Computed values

1. SnZn₁₆Cd₈Mg₇Te₃₂ in P4̄2m, #111: HSEsol computed bandgap 1.1 eV
2. manganese uranium iodide MnUI₆ in P3̄1m, #162: r2SCAN+U+rVV10 basal-plane hole effective mass 7.4 m₀, m_h* along c 4.3 m₀
3. intermetallic CaMg₂Zn₃ in P6₃/mmc, #194: r2SCAN V_zz at the Ca nucleus -0.90 ×10²¹ V/m², EFG asymmetry parameter η at the Ca site 0.00, magnitude of the Ca quadrupole coupling constant 0.891 MHz, position of the highest-frequency peak in the calcium NQR spectrum 0.191 MHz, V_zz at the Mg nucleus 0.68 ×10²¹ V/m², EFG asymmetry parameter η at the Mg site 0.00
4. CrN(100) covered by ZrOS(100): r2SCAN+rVV10 work of separation 1.97 J/m2, shortest distance across the interface 2.08 Å, interfacial dipole energy 0.00 eV
5. ordered Cd₀.₈Zn₀.₂Se in R3m, #160, Se_Zn: HSE06 donor level (1+/0) above E_v 0.29 eV, donor level (1+/0) below E_c 1.28 eV
6. C₈H₆CrO₄ in P1̄, #2: r2SCAN+rVV10 second-order elastic constant C45 -1.7 GPa, second-order elastic constant C46 1.7 GPa, second-order elastic constant C56 -1.0 GPa
7. alabandite (MnS): r2SCAN shifted to the HSE06 gap photon energy at which the direct absorption coefficient reaches 10 μm⁻¹ 3.68 eV, direct optical absorption coefficient α at λ = 589 nm 0.00 per μm, ideal solar conversion efficiency of a 0.5 micron thick PV cell without phonon-assisted absorption 0.9 %
8. InPb2Sb in I-42d: r2SCAN+rVV10 modulus of rigidity (G) 11 GPa, modulus of elasticity 30 GPa
9. InAgGeSe₄ in I4̄, #82: HSE06+D3 computed bandgap 1.9 eV [experimental value: InAgGeSe4 (tetragonal): band gap 1.58 eV]
10. Fm-3m TiN(100) on Fm-3m BaO(100): r2SCAN+rVV10 with HSE06 band edges (remark: this method failed a lab check: a barrier's change between two metals on one substrate) electron barrier height 0.0476 eV, hole barrier height 3.18 eV
11. NbOI₂ in C2, #5: r2SCAN + SOC (remark: The undoped crystal's own electrons and holes change the coefficient by 10 μV/K or more up to 10¹⁹ per cm³ at 900 K, and the second set's often at heavier doping and lower temperature too. Those values, of which some even have their sign reversed, hang on the gap, and on giving electrons and holes the same relaxation time. r2SCAN usually makes a gap too narrow. HSE06 gives these bands a gap of 1.61 eV) relaxation-time-normalized electrical conductivity of the undoped crystal along its most conductive axis at 600 K 0.0011 ×10¹⁸ per Ω m s, relaxation-time-normalized electrical conductivity of the undoped crystal along its most conductive axis at 900 K 0.055 ×10¹⁸ per Ω m s, second-largest principal value of intrinsic σ/τ at 600 K 0.00093 ×10¹⁸ per Ω m s, second-largest principal value of intrinsic σ/τ at 900 K 0.038 ×10¹⁸ per Ω m s, undoped electrical conductivity over relaxation time along the third principal axis at 600 K 0.00014 ×10¹⁸ per Ω m s, undoped electrical conductivity over relaxation time along the third principal axis at 900 K 0.0055 ×10¹⁸ per Ω m s
12. niobium nickel germanide NbNiGe in Pnma, #62, (100)-oriented surface, d_slab = 6.2 Å: LDA electronic density of states near the Fermi level (within about 0.2 eV) 1.186 states/eV per atom
13. MgSeO₃·2H₂O in P2₁/c, #14, 300 K: r2SCAN cubic force at classical thermal amplitudes (% of harmonic) 19
14. Sc5GeTe4 in I4/m, (110) surface: r2SCAN work function Φ 3.3 eV
15. aluminum arsenide AlAs: rev-vdW-DF2 bulk modulus B 69 GPa [experimental value: bulk modulus 74 GPa (X-ray diffraction in a diamond anvil cell)]
16. barium titanium selenide BaTiSe₃ in P6₃/mmc, #194: r2SCAN+rVV10 formation enthalpy -1.8 eV/atom